First-principles data

Experiment gives GeS0.25Se0.75 (alloy, Pnma) a band gap of 1.27 eV (nanostructure, diffuse reflectance).
Q: What does GW (G0W0 from r²SCAN) give for Ge4Se3S (Pmn21)?
A: The theoretical band-gap energy is 1.24 eV.

Task: estimate the DFT-r2SCAN result for CaCuAs (P63/mmc, No. 194).
Answer: heat of formation -0.95 eV per atom

Task: estimate the PET-OMat-S (machine-learned potential) result for W2CuRh (Pmm2, No. 25).
Answer: lowest ω_opt(Γ) (< 0 if imaginary) 69.00 cm⁻¹

Q: What does DFT-r2SCAN give for YAuZn4 (P-6m2)?
A: The plasma frequency ω_p is 5.08 eV, the Fermi velocity v_F (rms) is 7.18 ×10⁵ m/s, the product of resistivity and mean free path is 15.0 ×10⁻¹⁶ Ω m², the lowest free-carrier plasma energy is 4.73 eV, the largest principal plasma frequency is 5.71 eV and the product of bulk resistivity and mean free path (ρ_0λ) along the optimal axis is 12.8 ×10⁻¹⁶ Ω m².

Q: What does r²SCAN+rVV10 with HSE06 band edges give for Pnma SrHfO3(010) on I4/mmm Ba2SnO4(001)?
A: The valence band lineup (SrHfO3 measured from Ba2SnO4) is -0.105 eV and the conduction band lineup (SrHfO3 measured from Ba2SnO4) is 1.22 eV.

Q: What does DFT-r2SCAN give for Tl2Mn2CrS6 (C2/m)?
A: The net magnetization is 0.49 T and the spin polarization P at the Fermi energy is 100 %.

Q: What does DFT-HSE06 give for hydrogen at an interstitial site (H_i) in corundum-type Mg4Ta2O9 (P-3c1, No. 165)?
A: The (+/-) defect level above the top of the valence band is 4.11 eV and the (+/-) defect level below the bottom of the conduction band is 1.93 eV.

Q: What does AM05 give for neutral niobium on the titanium site (Nb_Ti) in TiNb3CN3 (Pm-3m, No. 221) (32-atom cell, μ_i = μ_i(pure element)) (remark: doubtful: it includes the strain energy of another functional's geometry)?
A: The ΔE_f is 1.42 eV.

Q: What does DFT-HSE06 give for MnPt3Sb8(0001) surface (R-3, No. 148) (slab thickness = 11.1 Å) (remark: not the ground state)?
A: The total magnetic moment per atom is 0.25 μB/atom.

Q: What does r²SCAN+rVV10 with HSE06 band edges give for a substitutional antimony impurity at the tellurium site (Sb_Te) in NiAs-type MgTe (Δμ at the growth limit of lowest defect ΔH_f)?
A: The formation energy for E_F in the middle of the band gap is 0.74 eV.

In experiments on Al2O3 (phase not stated), the mean surface energy is 0.905 J/m² (face).
Task: estimate the DFT-r2SCAN result for Al2O3(001) surface (Pnma, No. 62).
Answer: surface energy 0.78 J/m2

Task: estimate the rev-vdW-DF2 result for SiC (P-6m2, No. 187) (+1% [11-20] uniaxial strain).
Answer: lowest ω_opt(Γ) (< 0 if imaginary) 62.49 cm⁻¹